Compound	Symmetry	Case	Method	Remark	Result	observed
Cu<sub>3</sub>Se<sub>2</sub>	R32	-	r²SCAN	-	atomic volume 16.8 Å^3/atom	Cu3Se2 (P-421m): volume 17.54 Å³/atom (diffraction)
GaP	-	migration of the nitrogen interstitial, q=-1	HSE06	-	migration energy barrier for 3D percolation 2.05 eV	-
amorphous B75Si25 at 2.350 g/cm³	-	-	r²SCAN+rVV10	a learned potential made the glass	elastic modulus (E) 213 GPa; ⟨CN⟩ 5.32; average distance between bonded atoms 1.904 angstrom; per-atom formation energy 0.273 eV/atom; p -3.3 GPa	-
Y8NiSn2	C2/m	-	r²SCAN	-	net spin moment 0.00 μB/atom	-
GeYZn<sub>2</sub>	P4/mmm	+1.6% biaxial strain in the (001) plane	PBEsol	-	calculated E<sub>g</sub> 0.00 eV	-
GaMnO<sub>5</sub>Sr<sub>2</sub>	Fmmm	-	r²SCAN+U	-	incompressibility 121 GPa	-
La<sub>3</sub>NdO<sub>4</sub>Se<sub>3</sub>	Amm2	-	r²SCAN	4f levels left out	calculated E<sub>g</sub> 1.84 eV	-
Au<sub>2</sub>CaF<sub>8</sub>	Pnnm	-	r²SCAN	-	distance to the convex hull 28 meV atom⁻¹; atomization energy per atom 3.50 eV/atom; ρ<sub>calc</sub> 5.66 g/cc; formation enthalpy with spin-orbit coupling -2.067 eV/atom	-
Zn3SSe2	P31m	-	r²SCAN	-	atomic volume 21.7 Å^3/atom	-
double perovskite Cs2NaBiF6	-	(110) slab, half a layer of F termination above Cs2NaBiF2	r²SCAN	-	outward relaxation of surface F atoms relative to the slab center -0.16 angstrom	-
FI<sub>2</sub>Pu	R3m	-	r²SCAN+rVV10	-	distance to the convex hull 0.0 meV atom⁻¹; atomization energy per atom 4.25 eV/atom; ρ<sub>calc</sub> 7.22 g/cc; formation enthalpy with spin-orbit coupling -2.339 eV/atom	-
Al<sub>0.875</sub>Ga<sub>0.125</sub>As<sub>0.9375</sub>P<sub>0.0625</sub>/AlAs heterostructure, strained to AlAs (001)	-	-	HSE06 + spin-orbit coupling	-	ΔE<sub>c</sub> (AlAs relative to Al<sub>0.875</sub>Ga<sub>0.125</sub>As<sub>0.9375</sub>P<sub>0.0625</sub>) -0.025 eV; ΔE<sub>v</sub> (Al<sub>0.875</sub>Ga<sub>0.125</sub>As<sub>0.9375</sub>P<sub>0.0625</sub> relative to AlAs) 0.057 eV; calculated E<sub>g</sub>(Al<sub>0.875</sub>Ga<sub>0.125</sub>As<sub>0.9375</sub>P<sub>0.0625</sub>) 1.960 eV; calculated E<sub>g</sub>(AlAs) 1.992 eV	-